In experiments on In2Te3 (F-43m), the cohesive energy is 2.72 eV per atom (heats of formation). In experiments on In2Te3 (α, sphalerite, F-43m), the density is 5.79 g/cm³. Calculations on Bi2Te3-type In2Te3 in R-3m with r2SCAN+rVV10 yield a density of 6.57 g/cm³, an energy above competing phases of 43 meV/atom, a cohesive energy of 2.93 eV/atom and a states at Fermi level of 0.22 per eV per atom.
When unstrained LaCo2B2 (I4/mmm) is measured, the resistivity is 70 μΩ cm (polycrystal, 300 K, DC four-probe). With DFT (PBEsol), we obtain for tetragonal LaCo2B2 in I4/mmm (ε_[001] = +2%, uniaxial) a phonon-limited resistivity at 300 K of 21.5 μΩ cm.
Calculations on monoclinic Co2F5 in Cm with hybrid DFT (HSE06) yield a band gap by HSE06 of 1.36 eV.
With DFT (PBE), we obtain for tetragonal TiNbSb in I4/mmm a magnetic moment of 0.00 μB per atom.
In experiments on ScCo2 (Fd-3m), the formation enthalpy is -97.5 kJ/mol (by direct synthesis calorimetry). Calculations on C15 ScCo2 with DFT (PBE) yield a formation energy of -0.35 eV per atom.
With r2SCAN+rVV10, we obtain for triclinic RbB2F7 in P1 a formation energy of -3.17 eV per atom.
With hybrid DFT (HSE06), we obtain for tetragonal CuZn2AlTe4 in I-42m a theoretical least direct gap of 2.26 eV.
With r2SCAN+rVV10, we obtain for tetragonal SbCl4F in I-4 a formation energy of -1.23 eV per atom.
Calculations on a Sb-on-vanadium substitution (Sb_{V}) (next to 6 S) in monoclinic ordered WVS3.5Se0.5 in Pm (1 out of 4) with PBE+D3(BJ) yield a density of states within about 0.4 eV of the Fermi level of 0.407 states/eV per atom.
Experimentally, unstrained CoSi2 (Fm-3m) has a resistivity of 15 μΩ cm (single crystal, 298 K, high residual resistivity from defects). Experimentally, unstrained CoSi2 (fluorite, Fm-3m) has a resistivity of 15 μΩ cm (298 K, approximate). Calculations on fluorite-type CoSi2 in Fm-3m (ε_[001] = -1%, uniaxial) with DFT (r2SCAN) yield a resistivity from phonons at 300 K (in the basal plane) of 8.768 μΩ cm, a resistivity from phonons at 300 K (along c) of 9.047 μΩ cm, an electron-phonon coupling constant λ of 0.384 and an electrons' mean free path at 300 K of 11.18 nm.
With r2SCAN+rVV10, we obtain for tetragonal Ni3Tl in I4/mmm (remark: the magnetic order is undecided) a largest atomic moment of 0.79 μB, a magnetisation of 0.00 T, a size of the spin polarisation at Fermi level of 0.0 % and a lead of parallel spins over the best other order of -3 meV per magnetic atom.
With r2SCAN+rVV10, we obtain for NaInI2 in R-3m a theoretical band gap of 2.28 eV.
Calculations on orthorhombic Mg3MnTe4 in Amm2 with r2SCAN+rVV10 yield a density of 3.88 g/cm³, an energy above competing phases of 44 meV/atom and a cohesive energy of 3.23 eV/atom.
With DFT (r2SCAN), we obtain for orthorhombic TiSiO4 in Cmmm a hole mass (harmonic mean over directions) of 1.779 m_e.
With r2SCAN+rVV10, we obtain for MgMn5Te8 in P-3m1 (remark: the magnetic order is undecided) a largest atomic moment of 4.40 μB, a magnetisation of 0.15 T and a lead of parallel spins over the best other order of -94 meV per magnetic atom.
In the lab, FeAs (Pnma) shows a band gap of 0 eV (metallic, no gap). Calculations on MnP-type FeAs (double counting: fixed, kelvin: 600) with PBEsol+DMFT at 600 K with a fixed double counting, paramagnetic yield a paramagnet's gap by DMFT of 0.0 eV, a mass enhancement by DMFT of 2.2, an electronic heat capacity coefficient γ by DMFT, per formula unit of 18.3 mJ/(mol K²), a paramagnet's largest lasting local moment along one axis by DMFT of 0.8 μB and a largest instantaneous local moment along one axis by DMFT of 1.89 μB.